| crystal | space group | case | functional | remark | result | experiment |
|---|---|---|---|---|---|---|
| Mg2HgS3 | Fdd2 | - | r2SCAN+rVV10 | - | volume 23.4 Å³/atom | - |
| AgCuIn2 | P-6m2 | - | PBEsol | - | formation energy 0.09 eV/atom | - |
| CsRbMgPb | Ama2 | - | r²SCAN | - | energy above hull 4 meV/atom; cohesive energy 1.72 eV/atom; density 3.99 g/cm³; formation energy with spin-orbit coupling -0.252 eV/atom | - |
| Sr2Pd3CuBi4 | P-4m2 | - | r2SCAN+rVV10 | - | density of states within about 0.2 eV of the Fermi level 0.423 states/eV per atom | - |
| C10H8N2O6V2Zn | P-1 | - | r2SCAN+rVV10 shifted to the HSE06 gap | - | onset of direct absorption at 1 per μm 3.69 eV; calculated onset above band gap 0.22 eV; onset of direct absorption at 10 per μm 3.99 eV; direct absorption at 589 nm 0.00 per μm; efficiency of an ideal solar cell 0.5 μm thick by direct absorption 0.8 % | - |
| Li2SnGeTe4 | Fmm2 | - | PET-OMat-S (machine-learned potential) | - | lowest optical phonon at the zone centre (negative if imaginary) 53.61 cm⁻¹ | - |
| NiCu3Au2 | Cmmm | - | r²SCAN | - | calculated band gap 0.00 eV | - |
| ytterbium(III) phosphide | Fm-3m | - | revPBE+D3 | - | formation energy -1.27 eV/atom | - |
| half-Heusler LaPdBi | - | La monovacancy (V_La) | r2SCAN+rVV10 with HSE06 band edges | - | transition level above valence band (0/-1) 0.01 eV; transition level below conduction band (0/-1) 0.47 eV; transition level above valence band (-1/-2) 0.04 eV; transition level below conduction band (-1/-2) 0.44 eV; transition level above valence band (-2/-3) 0.08 eV; transition level below conduction band (-2/-3) 0.40 eV | - |
| LiGe3Te4 | Pm-3m | - | r2SCAN+rVV10 | - | bulk modulus 53 GPa | - |
| In0.5625Al0.4375As0.5Sb0.5/InxAl1−xAs (x = 0.5625) heterojunction on In0.9375Ga0.0625As(001) | - | - | HSE06+SOC | - | electron barrier from the first layer into the second -0.268 eV; hole barrier from the first layer into the second 0.338 eV; calculated first layer's gap 0.922 eV; calculated second layer's gap 0.992 eV | - |
| NaHoS2(10-14)/KI(100) | - | - | r2SCAN+rVV10 | - | work of separation 0.281 J/m²; shortest distance across 3.21 Å; interface dipole 0.492 eV | - |
| LiAg2AsO4 | I-4 | - | r2SCAN shifted to the HSE06 gap | - | calculated onset above band gap 0.39 eV; onset of direct absorption at 10 per μm 4.99 eV; direct absorption at 589 nm 0.00 per μm; efficiency of an ideal solar cell 0.5 μm thick by direct absorption 6.9 % | - |
| litharge (plumbous oxide) | - | electrons as charge carriers | HSE06+SOC | - | Seebeck coefficient at 900 K (doping 1e+18 per cm³) -561 μV/K; Seebeck coefficient at 900 K (doping 1e+19 per cm³) -364 μV/K; Seebeck coefficient at 900 K (doping 1e+20 per cm³) -178 μV/K | - |
| LiCaRuGa3 | R3m | -1.5% biaxial strain parallel to (0001) | PET-OMAD-S (machine-learned potential) | - | lowest optical phonon at the zone centre (negative if imaginary) 101.2 cm⁻¹ | - |
| Ti2Co12P7 | P-6 | - | r²SCAN | - | formation energy -0.65 eV/atom | - |
| Hf2Ni3Al | P63/mmc | - | r²SCAN | - | calculated band gap 0.00 eV | - |
| VCoPt6 | P4/mmm | - | r²SCAN | - | volume 14.6 Å³/atom | - |
| ordered Mg0.5Zn0.5Se | Pmn2_1 | Co-for-Mg substitution (Co_Mg) | r2SCAN+rVV10 with HSE06 band edges | - | zero phonon line (hole capture at charge -1) 2.63 eV; relaxation energy (hole capture at charge -1) 0.24 eV; mean phonon energy (hole capture at charge -1) 27 meV; lower bound on the Huang Rhys factor (hole capture at charge -1) 9.0; classical barrier to nonradiative capture (hole capture at charge -1) 5.85 eV; emission peak if radiative (hole capture at charge -1) 2.39 eV | - |
| V3MoS6 | P6_322 | - | HSE06 | - | calculated band gap 0.63 eV | - |
| NbNiGe (001) surface | I4/mmm | thickness t = 6.4 Å | HSE06 | - | calculated band gap 0.00 eV | - |
| SnIrS3 | P2_1/m | - | r2SCAN+rVV10 | - | mean Bader basin volume (Sn) 18.6 Å³; mean Bader basin volume (Ir) 15.8 Å³; mean Bader basin volume (S) 22.1 Å³ | - |
| Ca4(CN2)N2 | Pnma | at 300 K | r²SCAN | - | median speed (heat carriers along the best direction) 2.2 km/s | - |
| Ca2Pt2Si | C2/c | - | r²SCAN | - | mean Bader basin volume (Ca) 13.8 Å³; mean Bader basin volume (Pt) 28.4 Å³; mean Bader basin volume (Si) 19.0 Å³ | - |
| Heusler Co2FeGe | Fm-3m | - | PBE+D3 | - | volume 11.4 Å³/atom | - |
| TlLuSe2 (01-12) surface | R-3m | top layer Se, then TlLu, from the bulk band edges | r2SCAN+rVV10 | - | surface electron affinity 3.95 eV | - |
| amorphous In2O3 | - | interstitial C (C_i), site-to-site average | HSE06 | this method failed its lab check; a learned potential made the glass; only 1 of 5 sites gave a value | transition level above valence band (0/-1) 3.67 eV; transition level below conduction band (0/-1) -1.47 eV; transition level above valence band (-1/-2) 2.96 eV; transition level below conduction band (-1/-2) -0.76 eV; transition level above valence band (+2/0) 2.86 eV; transition level below conduction band (+2/0) -0.67 eV | - |
| scacchite (manganous chloride) | - | - | r2SCAN+U+rVV10 | - | energy above hull 0.0 meV/atom; density 3.05 g/cm³ | density = 2.977 g/cm³ (scacchite, given as specific gravity) |
| Li2TiTeO6 | Pnn2 | - | HSE06 | - | calculated least direct gap 4.23 eV | band gap = 3.67 eV |
| CaCuAs2O7 | P21/c | - | r2SCAN+U | - | volume 12.8 Å³/atom | volume = 12.97 Å³/atom (diffraction) |
| EuRh2P2 | I4/mmm | - | r²SCAN | - | states at the Fermi level per eV per atom of its element (Eu 5d) 0.35; states at the Fermi level per eV per atom of its element (Eu 4f) 0.95; states at the Fermi level per eV per atom of its element (Rh 4d) 0.93; states at the Fermi level per eV per atom of its element (P 3p) 0.28 | - |
| Li2BeSnSe4 | I-4 | - | PBEsol | - | lowest optical phonon at the zone centre (negative if imaginary) 68.21 cm⁻¹; mean electronic relative permittivity 6.350; long-wavelength refractive index (mean over directions) 2.520; birefringence (extraordinary less ordinary index) 0.123 | - |